Computed values

According to r2SCAN + spin-orbit coupling, NbV5Mn6 (space group Cmmm) has a spin magnetization μ₀M of 0.15 T. According to r2SCAN, YNi8Si3 (space group C2/c) has an EFG Vzz (Y) of 1.88 ×10²¹ V/m² and a quadrupole asymmetry parameter for yttrium of 0.44. According to r2SCAN + spin-orbit coupling, ordered Mg0.5Hg0.5SnP2 (space group I-4) (remark: The undoped crystal's own electrons and holes change the coefficient by 10 μV/K or more up to 10¹⁸ per cm³ at 900 K, and the second set's often at heavier doping and lower temperature too. Those values hang on the gap, and on giving electrons and holes the same relaxation time. r2SCAN usually makes a gap too narrow. HSE06 gives these bands a gap of 1.33 eV) has a Seebeck coefficient S of the undoped material at 600 K of -540 μV/K and a Seebeck coefficient S of the undoped material at 900 K of -333 μV/K. At the r2SCAN level, NiRhPdPt (space group I-4m2) shows a local magnetic moment on Ni of 1.02 Bohr magnetons, a local magnetic moment on Rh of 1.06 Bohr magnetons, a local magnetic moment on Pd of 0.41 Bohr magnetons and a local magnetic moment on Pt of 0.51 Bohr magnetons. At the r2SCAN level, Ba2GeS3F2 (space group Pnma) shows a hole effective mass along a of 0.65 m_0, an effective hole mass along the crystallographic c axis of 3.3 m_0 and a m*h,b of 29 m_0. According to PET-OMat-S (machine-learned potential), antimony phosphide (space group C2/m) (under 2 GPa) has an atomic volume of 26.3 A^3/atom. According to r2SCAN, Ni6GeSe2 (space group I4mm) has a net magnetic moment μ of 0.01 μ_B/atom. According to DD-RSH-CAM, the Br_{Se} defect in RuAsSe (space group P21) (2a site at (0.35, 0.88, 0.88)) (remark: further charges may be stable) has a (+/0) donor level above the valence band of 1.06 eV and a (+/0) donor level below the conduction band of 0.46 eV. According to r2SCAN+rVV10, C8H20N6S2 (space group Cc) has an average QTAIM charge of C of 0.48 e, an average QTAIM charge of H of 0.20 e, an average QTAIM charge of N of -1.24 e and an average QTAIM charge of S of -0.25 e. At the r2SCAN level, the (101) surface plane of chalcopyrite In0.5Ga0.5P (space group I-42d) (top layer half a layer of P, then In) shows a vertical relaxation of surface phosphorus (negative towards the centre of the slab) of -0.35 Å. According to r2SCAN, AgGaCr4Se8 (space group F-43m) (at T = 300 K) has a lattice thermal conductivity (kL) of 5.3 W/(m·K), a phonon thermal conductivity of the isotopically pure crystal of 5.4 W/(m·K), a κ_lat (grain size 100 nm) of 2.6 W/(m·K), a lattice thermal diffusivity of 3.0 mm²/s, an isochoric heat capacity Cv of 1.80 MJ/(m³ K) and a heat-capacity-weighted anharmonic phonon linewidth as a percentage of frequency of 1.1. According to r2SCAN+rVV10, the I4/mmm TaNi2 (001)/Fd-3m C (100) interface, fit 2 has a minimum distance across the interface d_min of 1.80 Å and an interface dipole of -0.672 eV. At the r2SCAN and r2SCAN+rVV10 level, ZnV2O2F8 (space group P-1) shows a static dielectric constant κ of 5.7. At the r2SCAN level, Sc5As3 (space group P63/mcm) shows an electronic DOS in a window of about ±0.4 eV centered on the Fermi energy of 0.707 states/eV per atom. According to r2SCAN+rVV10, the Fm-3m NbN (100)/P63cm YInO3 (10-10) interface (remark: this method failed a lab check: work of separation) has a W_sep of 1.96 J/m². According to r2SCAN, Mn5NiPd6 (space group Immm) has a Fermi-level density of states of 0.39 per eV per atom. According to r2SCAN, the (110) surface plane of Fe2Ni3Cu (space group P4/mmm) (thickness t = 3.5 Å) has an electronic DOS in a window of about ±0.2 eV centered on the Fermi energy of 0.763 states/eV per atom, a spin polarisation in the vicinity of the Fermi level of -63.91 % and a maximum spin magnetic moment on a single atom of 3.330 Bohr magnetons. According to r2SCAN, K2TlPu3O12 (space group R-3m) has a net magnetic moment μ of 0.06 μ_B/atom. According to r2SCAN, Sc6Rh5Pt (space group Cmmm) has a wavelength at the reflectance minimum of 430 nm and a dip reflectivity R_dip of 27 %. At the r2SCAN+rVV10 level, ordered CsSr0.25Ca0.75Br3 (space group Im-3m) shows a mean Cs Bader volume of 42.7 Å³, a mean Sr Bader volume of 18.0 Å³, a mean Ca Bader volume of 13.2 Å³ and a mean Br Bader volume of 43.1 Å³. According to r2SCAN+U, MgMn2GaO6 (space group P1) has a C24 of 23.6 GPa, a C25 of -5.5 GPa, a C26 of -0.7 GPa, a C34 of 18.5 GPa, a C35 of -5.8 GPa and a C36 of 2.2 GPa. According to r2SCAN, BaCa2Si6 (space group Immm) has an average imaginary part of the interband relative permittivity (800–2500 nm) of 21. At the r2SCAN+rVV10 level, the P42/mnm IrO2 (101)/Ibam SiSe2 (110) interface (remark: this method failed a lab check: work of separation) shows a W_sep of 0.95 J/m². At the r2SCAN level, ordered Cs1.5K0.5LiP (space group Pm) shows a lowest q = 0 optical phonon frequency ν_opt (minus sign if imaginary) of 37.95 1/cm, an average ε∞ of 5.472 and a directionally averaged long-wavelength refractive index of 2.339. According to r2SCAN, CaOs2P2 (space group I4/mmm) has a calculated electronic band gap Eg with SOC included of 0.00 eV. According to r2SCAN, Ta2W3 (space group P4/mmm) has a color coordinate L* of 77, a CIELAB a* of 3, a colour coordinate b* of 2 and a CIELAB chroma of 4. At the r2SCAN + spin-orbit coupling level, holes in La2PtO4 (space group Cmce) (remark: The undoped crystal's own electrons and holes change the coefficient by 10 μV/K or more up to 10¹⁸ per cm³ at 600 K and up to 10²⁰ at 900 K, and the second set's often at heavier doping and lower temperature too. Those values, of which some even have their sign reversed, hang on the gap, and on giving electrons and holes the same relaxation time. r2SCAN usually makes a gap too narrow. HSE06 gives these bands a gap of 1.76 eV) shows a Seebeck coefficient S at room temperature and doping concentration 1e+18 cm⁻³ of 742 μV/K, a Seebeck coefficient S at room temperature and doping concentration 1e+19 cm⁻³ of 544 μV/K, a Seebeck coefficient S at room temperature and doping concentration 1e+20 cm⁻³ of 354 μV/K and a Seebeck coefficient S at room temperature and doping concentration 1e+21 cm⁻³ of 189 μV/K. According to HSE06, the (103) surface of BaAu2S2 (space group I41/amd) (ending in half a plane of Au over S, from the bulk band edges) has a surface EA of 2.85 eV. According to vdW-DF2, the As_{Si} defect in ScCu2Si (space group Cmcm) (1 of 8 replaced) (remark: doubtful: it includes the strain energy of another functional's geometry) has a substitution energy of -0.28 eV. At the HSE06 level, fergusonite lanthanum niobate shows a calculated band gap Eg of 5.37 eV. Experimentally, it has a band gap of 4.35 eV (monoclinic fergusonite, powder, UV-vis diffuse reflectance). At the r2SCAN level, Li6Mg3Ga (space group P21/m) shows a ħω_p (r²SCAN) of 5.05 eV, an electrical resistivity of a square nanowire 8 nm wide at room temperature (r2SCAN) of 26.6 μΩ cm, a phonon-limited resistivity at 77 K from the Ziman formula (r2SCAN) of 3.69 μΩ cm, a Drude momentum relaxation time at room temperature calculated with r²SCAN of 8.8 fs, a temperature coefficient of the phonon-limited resistivity at room temperature in r2SCAN of 0.368 % per K and a resistivity anisotropy ρ_max/ρ_min (r2SCAN) of 1.76. At the r2SCAN+rVV10 level, C8H20Br4N2Pb (space group P21/c) shows an effective hole mass along the crystallographic c axis of 0.44 m_0 and a m*h,b of 0.45 m_0.